First-principles data

BeGeAsP in No. 9 by DFT-r2SCAN → atomic volume 18.6 Å³ per atom
Li2In2SiS6 in No. 9 by DFT-r2SCAN → atomic volume 22.4 Å³ per atom; vs lab value: volume 21.87 Å³/atom (296 K, diffraction)
Ag2InSn in No. 11 by DFT-PBEsol → atomic volume 20.9 Å³ per atom
LiTa4O8 in No. 8 by DFT-r2SCAN → atomic volume 11.9 Å³ per atom
copper(II) oxide (CuO) in No. 64 by MACE-MPA-0 (machine-learned potential) (remark: doubtful: it relaxed to a cell whose proportions differ from the given one's by over 8%) → atomic volume 11.2 Å³ per atom; vs lab value: CuO (C2/c): volume 10.11 Å³/atom (diffraction)
Na4Ca(CN2)3 in Im-3m by DFT-r2SCAN → atomic volume 13.3 Å³ per atom
Sc4Pd2CuAu in No. 166 by DFT-r2SCAN → atomic volume 18.1 Å³ per atom
Y3TeS2 in No. 164 by DFT-PBEsol → atomic volume 22.8 Å³ per atom
Be3CdZn3S7 in No. 160 by r2SCAN+D3(BJ)-ATM → atomic volume 17.9 Å³ per atom
Lu4Po3S4 in C2/m by r2SCAN+rVV10 → atomic volume 26.6 Å³ per atom
ordered W0.5Mo0.5Se0.5Te1.5 in No. 156 by SCAN+rVV10 → atomic volume 24.0 Å³ per atom
CaV0.625Sn0.375O3 in No. 62, random-alloy phase by r2SCAN+U → atomic volume 11.4 Å³ per atom
PbCl4 in C2/c, at 3 GPa by HSE06+D3(BJ) → atomic volume 25.1 Å³ per atom
La4Lu in R-3m, at 2 GPa by DFT-r2SCAN → atomic volume 33.1 Å³ per atom
antifluorite Na2S in Fm-3m by PET-MAD-S 1.6+D3(BJ) (machine-learned potential) → atomic volume 22.3 Å³ per atom; vs lab value: volume 23.39 Å³/atom (diffraction)
Ba3Mg2Au4Ga2 in P-3m1 by DFT-r2SCAN → atomic volume 28.2 Å³ per atom